r2SCAN+U predicts that Bi2CoO6 (P321) has a volume of 12 Å³ per atom. r2SCAN gives LaOsGe3 (I4mm) a volume of 20 Å³ per atom. r2SCAN gives Ti6ZnGe3 (Cmcm) a volume of 16 Å³ per atom. r2SCAN+U predicts that Yb2Cu(SO4)2(TeO3)2 (P-1) has a volume of 14 Å³ per atom. When it is measured, the volume is 13.93 Å³/atom (100 K, diffraction). HSE06 gives ZnScY2 (P4mm) a volume of 26 Å³ per atom. r2SCAN+D4 gives Cu4O3 (I41/amd) a volume of 12 Å³ per atom. In experiments on it, the volume is 12.09 Å³/atom (diffraction). r2SCAN gives yttrium sulfofluoride (C2/m) a volume of 19 Å³ per atom. When YSF (P63/mmc) is measured, the volume is 19.88 Å³/atom (diffraction). r2SCAN predicts that KIF2 (P63/mmc) (-1.5% equibiaxial strain in (10-10)) has a volume of 25 Å³ per atom. PET-OMat-S (machine-learned potential) predicts that HfB12 (Fm-3m) has a volume of 8 Å³ per atom. r2SCAN gives IrRuLaBa3O9 (P63mc) a volume of 15 Å³ per atom. r2SCAN+rVV10 gives Sn2MnTl3Te6 (C2/m) a volume of 31 Å³ per atom. SevenNet-l3i5 (machine-learned potential) predicts that Cd7S2SeTe4 (R3m) has a volume of 26 Å³ per atom. PBEsol predicts that Ir5Cr (Cmmm) (parallel spin configuration) has a volume of 14 Å³ per atom. PBEsol gives AlIn3As3Sb (Pmm2) a volume of 28 Å³ per atom. r2SCAN+rVV10 gives Ba6As2P (P21/c) a volume of 44 Å³ per atom. r2SCAN gives Ga3Pt12Sb (P4/mmm) a volume of 15 Å³ per atom. HSE12s gives TiAg2MgSe4 (I-4) a volume of 26 Å³ per atom. optB88-vdW gives Al2Ta3ZrC2 (P3m1) a volume of 15 Å³ per atom. GFN1-xTB (tight binding) gives In4P2AsSb (I-4) a volume of 29 Å³ per atom. WC predicts that Fe2MnSi (P4/mmm) has a volume of 11 Å³ per atom. Measurements on Fe2MnSi (Fm-3m) find a volume of 10.92 Å³/atom (diffraction). r2SCAN gives Ni2HfSi2 (P4/nmm) a volume of 13 Å³ per atom.